DFT results

Fr2RhF5 in P4/mmm, (001) plane strained biaxially by -3% by LDA => total magnetic moment per atom 0.04 μB/atom
UCoSn in P-62m by r²SCAN => total magnetic moment per atom 0.71 μB/atom [measured: saturation moment per atom = 0.4033 μB]
Mn2CoN in P-6m2 by HSE => total magnetic moment per atom 1.95 μB/atom
ZrNiRhPd in Pmmm by r²SCAN => total magnetic moment per atom 0.14 μB/atom
Tm2Mo2O7 in Cmc21 by r2SCAN+U (remark: 4f moments left out) => total magnetic moment per atom 0.00 μB/atom
IrO(AsO4) in Pnma by r2SCAN+rVV10 => total magnetic moment per atom 0.00 μB/atom
YScMg2 in P4/mmm by r²SCAN => total magnetic moment per atom 0.10 μB/atom
Pu6Tl2C in Fm-3m by r²SCAN => total magnetic moment per atom 3.81 μB/atom
CoPdNi in C2/m, (1 0 0) surface plane, 10.6 Å thick layer by HSE => total magnetic moment per atom 1.12 μB/atom
Ti2VC2 in Cmcm by r²SCAN => total magnetic moment per atom 0.00 μB/atom
BaTi4Te8 in R-3m by r2SCAN+rVV10 => total magnetic moment per atom 0.16 μB/atom
Cs2LiCu2Br6 in C2/m by r2SCAN+rVV10 => total magnetic moment per atom 0.09 μB/atom
CaCuGe2O6 in P2_1/c by r2SCAN+U => total magnetic moment per atom 0.00 μB/atom
Ga2AlV3O12 in C2/m by r2SCAN+U => total magnetic moment per atom 0.00 μB/atom
SrDyAuSe3 in Pnma by r2SCAN+rVV10 (remark: 4f moments left out) => total magnetic moment per atom 0.00 μB/atom
Na2H4TeO6 in C2/c by r2SCAN+rVV10 => total magnetic moment per atom 0.00 μB/atom